Computed values

NbV3O10 [Pm] by HSE06+D3(BJ) → calculated band gap 2.88 eV
trigonal CaScNi2Ga2 [P-3m1] by DFT (PBEsol) → calculated band gap 0.00 eV
cubic ordered Mg0.25Zn0.75Te [P-43m] by DFT (LDA) → calculated band gap 1.31 eV; vs measured: Mg0.25Zn0.75Te (alloy, F-43m): band gap = 2.4 eV (UV-vis-NIR transmittance)
trigonal Ta2SnS4Se2 [P3m1], +2.4% biaxial strain in the (0001) plane by OFR2 → calculated band gap 0.00 eV